First-principles data

Q: What does LDA give for ZrHg3 (space group Pm-3m) (remark: without LO-TO splitting)?
A: The maximum zone-center phonon frequency (no LO-TO splitting) is 141 cm-1.

Task: estimate the r2SCAN result for rhombohedral CdZr(BO3)2 (space group R-3) (remark: without LO-TO splitting).
Answer: maximum zone-center phonon frequency (no LO-TO splitting) 1231 cm-1

Q: What does LDA give for NaCl-type RbI (pressurized to 2 GPa) (remark: without LO-TO splitting)?
A: The maximum zone-center phonon frequency (no LO-TO splitting) is 107 cm-1.
When RbI (Fm-3m) is measured, the highest zone-centre phonon is 76 cm⁻¹ (film, far-infrared transmission).

Task: estimate the PBEsol result for trigonal NbTiCN (space group P3m1) (remark: without LO-TO splitting).
Answer: maximum zone-center phonon frequency (no LO-TO splitting) 685 cm-1